DFT results

Formula; Space group; experiment; Method; Remark; Result
chromium orthoniobate (CrNbO4); Pbcn, orthorhombic; -; r2SCAN+U; -; "mean Bader basin volume (Cr) 7.5 Å³; mean Bader basin volume (Nb) 9.0 Å³; mean Bader basin volume (O) 11.8 Å³"
Ca2FeO3Cl; P4/nmm, tetragonal; ordered moment 3.89 μB (for Fe, 4 K, neutron powder diffraction); DFT-r2SCAN; -; "density of states within about 0.4 eV of the Fermi level 0.143 states/eV per atom; spin polarisation near the Fermi level -56.01 %; largest spin moment on one atom 3.944 μB"
Ca3Pd2Ga9; Immm, orthorhombic; -; DFT-r2SCAN; -; "elastic constant (C44) 60.6 GPa; elastic constant (C55) 55.5 GPa; elastic constant (C66) 58.3 GPa"
Ba2YbTaO6; Fm-3m, cubic; -; DFT-r2SCAN; -; "electrons per atom (filled shells, Ba 5p) 5.9; band centre from the valence band top (filled shells, Ba 5p) -11.27 eV; electrons per atom (filled shells, Yb 5d) 1.4; band centre from the valence band top (filled shells, Yb 5d) -3.13 eV; electrons per atom (filled shells, Yb 4f) 13; band centre from the valence band top (filled shells, Yb 4f) -1.32 eV"
MgPd14Ag; Amm2, orthorhombic; -; DFT-r2SCAN; -; states at the Fermi level 1.05 per eV per atom
LaZrCo10; Pmmm, orthorhombic; -; DFT-r2SCAN; -; "electrons per atom (filled shells, Co 3d) 7.8; band centre from the Fermi level (filled shells, Co 3d) -2.73 eV"
LuCo4Ga; F-43m, cubic; -; DFT-r2SCAN; -; calculated band gap 0.00 eV
yttrium triiodide (YI3); R-3, rhombohedral; -; DFT-HSE06; -; calculated band gap 3.67 eV
germanium(II) selenide (GeSe); P213, cubic; GeSe (orthorhombic layered, Pnma): smallest direct gap 1.21 eV (300 K, photoreflectance); DFT-HSE06; -; calculated least direct gap 1.62 eV
ZrNb2Si2; P4/mbm, tetragonal; -; DFT-r2SCAN; -; energy of formation -0.79 eV per atom
CrB-type YGe; Cmcm; -; DFT-r2SCAN; metallic, and in good metals electrons carry most of the heat; "electronic thermal conductivity by Wiedemann Franz at 300 K 26 W/(m K); bulk over shear modulus 1.43; longitudinal sound speed 5.28 km/s; transverse sound speed 3.18 km/s; mean sound speed 3.52 km/s; Debye temperature 370 K; minimum lattice thermal conductivity 0.81 W/(m K)"
Zr2Ni9Sb; P4/mmm, tetragonal; -; DFT-r2SCAN; -; "wavelength (dip in reflectance) 520 nm; reflectance (dip in reflectance) 53 %"
La2Pd3ZnSi4; P-4m2; -; DFT-r2SCAN; -; "mean Bader basin volume (La) 20.9 Å³; mean Bader basin volume (Pd) 20.5 Å³; mean Bader basin volume (Zn) 14.8 Å³; mean Bader basin volume (Si) 16.4 Å³"
Zn0.75Mg0.25Se0.75Te0.25/InP0.9375Sb0.0625, pseudomorphic on InP0.9375Sb0.0625(110); -; -; HSE06 with spin–orbit coupling; -; "hole barrier from the first layer into the second -0.440 eV; calculated first layer's gap 2.018 eV; calculated second layer's gap 1.106 eV"
tungstia (WO3); P-421m, tetragonal; -; DFT-r2SCAN; -; "lattice constant a 7.599 Å; lattice constant c 3.884 Å"
Ge5Si; P21/m, monoclinic; -; PET-MAD-S 1.6 (machine-learned potential); -; bulk modulus 67 GPa